Simulation summary

Calculations on tetragonal Ta<sub>3</sub>Cr [P4/mmm] ((100) plane strained biaxially by +2%) with r²SCAN yield a lowest optical phonon at the zone centre (negative if imaginary) of 91.25 cm⁻¹.

With r²SCAN+U, we obtain for monoclinic Tl<sub>2</sub>WF<sub>6</sub> [P2<sub>1</sub>/c] an effective density of valence states at 300 K of 3.7e+20 per cm³, a distance to the next valence band of its spin of 0.00 eV and a distance to the valence top of the other spin of 2.09 eV.

Calculations on monoclinic Ba<sub>4</sub>Co<sub>6</sub>F<sub>19</sub> [C2] with r²SCAN+U yield a rms displacement along one axis at 298 K (Ba) of 0.092 Å, a rms displacement along one axis at 298 K (Co) of 0.091 Å and a rms displacement along one axis at 298 K (F) of 0.111 Å.

Calculations on trigonal LiBaCuF<sub>6</sub> [P312] with r²SCAN yield an energy above hull of 21 meV/atom, a cohesive energy of 4.30 eV/atom and a density of 4.12 g/cm³.

With HSE, we obtain for MgCu2SiS3Se [Cm] a volume of 19.7 Å³/atom.

Calculations on orthorhombic Ta<sub>3</sub>CoPd<sub>2</sub>Ge<sub>3</sub> [Amm2] with MACE-MPA-0 (machine-learned potential) yield a shear modulus (Hill average) of 72.88 GPa, a Young's modulus (Hill average) of 193.8 GPa, a Poisson's ratio (Hill average) of 0.330, a longitudinal speed of sound in a polycrystal of 4.800 km/s, a transverse speed of sound in a polycrystal of 2.420 km/s and an elastic Debye temperature of 325.4 K.

Calculations on tetragonal La<sub>2</sub>FeAlO<sub>6</sub> [P4/mmm] with r²SCAN yield a density of 6.614 g/cm³, a mean distance to the nearest neighbour of 2.058 Å, a lattice constant a of 5.446 Å, a lattice constant c of 3.865 Å and a mean distance from the Fe site to its 6 nearest neighbours of 1.966 Å.

With HSE, we obtain for the orthorhombic MgCu<sub>2</sub>SiS<sub>2</sub>Se<sub>2</sub>(110) surface [Fmm2] (13.8-Å-thick slab) a surface electron affinity of 4.06 eV.

Calculations on tetragonal ScTi<sub>2</sub>GaN [P4/mmm] with r²SCAN yield a states at the Fermi level per eV per atom of its element (Sc 3d) of 0.59, a states at the Fermi level per eV per atom of its element (Ti 3d) of 1.17, a states at the Fermi level per eV per atom of its element (Ga 4s) of 0.007, a states at the Fermi level per eV per atom of its element (Ga 4p) of 0.082 and a states at the Fermi level per eV per atom of its element (N 2p) of 0.049.

With r²SCAN, we obtain for monoclinic Y<sub>2</sub>Pt [C2/m] a states at the Fermi level of 0.66 per eV per atom.

With r²SCAN, we obtain for orthorhombic Sr<sub>2</sub>Ti<sub>2</sub>O<sub>5</sub> [Pmmm] a density of 4.871 g/cm³, a mean distance to the nearest neighbour of 2.110 Å, a lattice constant a of 3.854 Å, a lattice constant b of 3.942 Å, a lattice constant c of 7.875 Å and a mean distance from the Sr site to its 10 nearest neighbours of 2.752 Å.

Calculations on tetragonal RaCu<sub>2</sub>O<sub>2</sub> [I4<sub>1</sub>/amd] with r²SCAN yield a shear modulus of 21 GPa and a Young's modulus of 57 GPa.

Calculations on monoclinic FeCoPd<sub>4</sub>Ni<sub>5</sub> [Cm] with r²SCAN yield a volume of 12.4 Å³/atom.

Calculations on MoAlB MAB phase with r²SCAN yield a formation energy of -0.48 eV/atom. Experimentally, it has a formation enthalpy of -132 kJ/mol (layered orthorhombic MoAlB, ceramic, 298 K, thermal analysis and calorimetry with literature data for MoB and Al).

Calculations on tetragonal Ba<sub>2</sub>GaAl<sub>7</sub> [P-4m2] with HSE (remark: without LO-TO splitting) yield a highest zone-center phonon frequency of 349 cm-1.

With GGA-PBEsol, we obtain for tetragonal W<sub>8</sub>Re [I4/mmm] a bulk modulus of 331 GPa.